First-principles data

Formula & Space group & Case & Method & Volume [Å³/atom] & lab value \\
\hline
AlNOF4 & P4bm & - & r2SCAN+rVV10 & 10.9 & - \\
Ta3WV4Ge4 & I4mm & - & DFT-PBEsol & 14.7 & - \\
MnTi2F9 & P-3m1 & - & r2SCAN+U & 15.5 & - \\
titanium tungsten nitride (TiW2N) & P4/nmm & - & HSEsol & 12.6 & - \\
Al-Ag-Zn compound AlAgZn & P-6m2 & - & hybrid DFT (HSE06) & 16.9 & - \\
C26H24N2NiO2S4 & P-1 & - & r2SCAN+rVV10 & 10.1 & - \\
Zr3Ti2Ag & P4/mmm & - & EAM (force field) & 20.3 & - \\
CuMnBr5 & C2/c & - & r2SCAN+U+rVV10 & 26.9 & - \\
Gd2Sc2Si2C & I4/mmm & - & DFT (r2SCAN) & 20.9 & - \\
Rb4FeCrO8 & P21/m & - & r2SCANh & 18.3 & - \\
t-ZrO2 & - & - & DFT (r2SCAN) & 11.3 & volume = 11.16 Å³/atom (diffraction) \\
Ba2H3I & P-3m1 & - & r2SCAN+rVV10 & 23.2 & - \\
Mg4CsP2As & P4/mmm & - & DFT-PBEsol & 25.3 & - \\
Ba2Au6GaSi & Fm-3m & - & DFT (r2SCAN) & 24.7 & - \\
Pb2SnSSe2 & Imm2 & - & DFT (r2SCAN) & 28.0 & - \\
Ba-Mg-Au-Ag compound BaMg2AuAg & Fmm2 & - & DFT (r2SCAN) & 25.9 & - \\
NaNCO & R3m & at 8 GPa & CHGNet 0.3.0 (machine-learned potential) & 11.6 & NaNCO (R3m) at ambient pressure: volume = 13.93 Å³/atom (diffraction) \\
VPbO3Cl & Pnma & - & r2SCAN+rVV10 & 15.6 & - \\
CdPb4TeS4 & Immm & - & DFT-PBEsol & 25.9 & - \\
Zn4BeS4Te & R3m & - & DFT (r2SCAN) & 20.2 & - \\
barium cobalt fluoride (Ba6Co7F26) & Cm & - & r2SCAN+U & 14.2 & - \\
ThCs2I2Br4 & I4/mmm & - & r2SCAN+rVV10 & 41.4 & - \\
ordered Mn2FeGe0.5Si0.5 & P-4m2 & at 4 GPa & PET-OMat-S (machine-learned potential) & 11.1 & - \\
SrScZrN3 & P21/m & - & DFT (r2SCAN) & 13.4 & - \\